Computed values

Q: What does N12-SX give for RbScCdBr6 (P312)?
A: The theoretical smallest direct gap is 4.199 eV.

Task: estimate the r2SCAN+rVV10 result for amorphous Si94Ca6 oxynitride with 27% N (remark: a learned potential made the glass; the cells have voids; this method failed its lab check; its conductivities tend to be low).
Answer: Allen-Feldman thermal conductivity at 300 K 0.901 W/(m K) and thermal diffusivity α at 300 K 0.518 mm²/s

Task: estimate the HSE06 result for ordered Mg0.75Zn0.25Te (I-42m).
Answer: V/N 32.6 Å³/atom

Task: estimate the HSE06 result for SnS (Amm2).
Answer: theoretical band gap in the presence of spin-orbit coupling 0.00 eV
As measured, SnS (orthorhombic (GeS-type, Pnma)) has a band gap of 1.16 eV (single crystal, 20 K, x-polarised optical absorption).

Q: What does r²SCAN give for V8Au (I4/mmm)?
A: The Fermi-level DOS including spin-orbit effects is 0.93 per eV per atom.

Q: What does r2SCAN+rVV10 give for a (10-1) slab of monoclinic dinitrogen tetroxide?
A: The γ_surf is 0.16 J m⁻².

Task: estimate the r²SCAN result for a (110) slab of NaAgC2 (P4/mmm) (15.8 Å film).
Answer: E_vac − E_VBM 5.29 eV

Q: What does r²SCAN give for ZrCoRuIn (F-43m)?
A: The distance between the nearest cobalt and indium atoms is 2.76 angstrom, the distance between the nearest zirconium and cobalt atoms is 2.76 angstrom and the distance between the nearest zirconium and ruthenium atoms is 2.76 angstrom.

Task: estimate the r²SCAN result for InGa2Al3P6 (P3m1).
Answer: me* 0.31 m_e

Q: What does r²SCAN give for Li2SiO3 (Cmc21)?
A: The V/N is 9.8 Å³/atom.
In the lab, it shows a volume of 9.84 Å³/atom (diffraction).

Task: estimate the r²SCAN result for Sr4InGa2 (R-3m).
Answer: interband contribution to ε2 at 0.5 eV 40, interband contribution to ε2 at 0.75 eV 37, interband contribution to ε2 at 1 eV 31, interband contribution to ε2 at 1.25 eV 33, interband contribution to ε2 at 1.5 eV 25 and interband contribution to ε2 at 2 eV 16

Q: What does r²SCAN give for Ca3Ir4Ge4 (I-43m)?
A: The CIE 1976 lightness is 68, the a* is -3, the b* coordinate in CIELAB colour space is 3 and the C* (CIELAB color) is 5.

Q: What does r²SCAN give for LaCu2Sn2 (I4/mmm)?
A: The bare Drude plasma energy is 4.88 eV, the lowest bare plasma energy over all polarisations is 4.74 eV, the lowest bulk plasmon energy is 13.20 eV, the fraction of incident sunlight absorbed by an opaque specimen is 45 %, the visible light transmission (VLT) through a 10 nm film is 26 % and the width of the hyperbolic frequency range is 0.00 eV.

Q: What does HSE06 give for CZTS (Cu2ZnSnS4) (Pmn21)?
A: The theoretical E_gap is 1.22 eV.

Task: estimate the r²SCAN result for Ca6Sn2NF (Fm-3m).
Answer: specific isochoric heat capacity cv at T = 298 K 0.450 J g⁻¹ K⁻¹

Task: estimate the r²SCAN result for Nb2PtCo3 (R-3m).
Answer: unit cell dimension a 4.774 angstrom, lattice constant c 12.26 angstrom, volumetric mass density 11.48 g/cm3, mean NN distance 2.533 angstrom, distance from niobium to the closest atom in its first coordination shell 2.787 angstrom and longest Nb–X distance (X = first-shell neighbor) 3.009 angstrom

Q: What does r2SCAN+rVV10 give for orthorhombic BaI2(001) with a B27-TiB(101) overlayer?
A: The shortest nearest-neighbor distance across the interface is 2.85 angstrom and the interface dipole barrier is 1.44 eV.

Q: What does MACE-MPA-0 (machine-learned potential) give for ReNi8 (I4/mmm)?
A: The V/N is 11.3 Å³/atom.

Task: estimate the GAM result for HgZnSn2Sb4 (Ama2) (remark: doubtful: it includes the strain energy of another functional's geometry).
Answer: formation enthalpy 0.09 eV/atom

Task: estimate the r²SCAN result for GaAl2BN4 (I-42m) (at 3 GPa).
Answer: wavenumber of the lowest-lying optical phonon at the Brillouin zone centre (negative if imaginary) 273.5 cm⁻¹, Tr(κL)/3 at 300 K 84.92 W/(m K), lattice thermal conductivity perpendicular to the c axis at 300 K 90.50 W/(m K), κL,c(300 K) 73.75 W/(m K) and average κL at 300 K (isotopically pure) 89.13 W/(m K)

Task: estimate the HSE06 result for C at the N position (C_{N}) in cubic hafnium(IV) nitride (I-43d).
Answer: trap level Et − Ev (+/−) 0.68 eV and trap depth Ec − Et (+/−) 1.27 eV

Task: estimate the r2SCAN+U result for Ba2MnTeO6 (Fm-3m).
Answer: theoretical E_gap 1.56 eV

Task: estimate the r²SCAN result for Ga4Al3N7 (R3m) (remark: without LO-TO splitting).
Answer: highest-frequency Γ mode without LO–TO splitting 815 cm⁻¹

Task: estimate the r²SCAN result for CaMgAu2Ga2 (P-3m1).
Answer: theoretical band gap in the presence of spin-orbit coupling 0.00 eV